Computed values

DFT-HSE06 predicts that K2PaBr6 (P21/c) has a calculated E$_{gap}$ of 3.35 eV.
DFT-HSE06 gives InPuO4(OH)2 (P-1) a calculated E$_{gap}$ of 3.02 eV.
DFT-r2SCAN gives Na2InGaS4 (I-4) a calculated E$_{gap}$ of 2.84 eV.
DFT-HSE06 predicts that CoCuF$_5$ (Immm, orthorhombic) has a calculated E$_{gap}$ of 2.69 eV.
DFT-HSE06 predicts that C$_{11}$H$_{17}$NO (C2, monoclinic) has a calculated E$_{gap}$ of 5.04 eV.
DFT-r2SCAN predicts that InHg$_2$Li$_8$ (R$\bar{3}$m, rhombohedral) has a calculated E$_{gap}$ of 0.00 eV.
DFT-PBEsol predicts that AgAlSe2 (P3m1) (+1.5% uniaxial strain along [1-100]) has a calculated E$_{gap}$ of 0.88 eV. As measured, unstrained AgAlSe2 (chalcopyrite, I-42d) has a band gap of 2.55 eV.
mBEEF predicts that NbHfN (P4/nmm, tetragonal) has a calculated E$_{gap}$ of 0.00 eV.
GW (G0W0@r2SCAN) predicts that CaAl$_2$O$_7$B$_2$ (R$\bar{3}$c, rhombohedral) has a calculated E$_{gap}$ of 8.33 eV.
r2SCAN+U+rVV10 predicts that MnSbF2 (R-3m) has a calculated E$_{gap}$ of 0.00 eV.
DFT-HSE06 gives CuYTe$_2$ (P3m1, trigonal) a calculated E$_{gap}$ of 1.13 eV. Measurements on CuYTe2 (low-temperature trigonal, P-3m1) find a band gap of 0.6 eV (ceramic).
DFT-HSE06 gives K$_8$O$_4$Br (C2/m, monoclinic) a calculated E$_{gap}$ of 0.00 eV.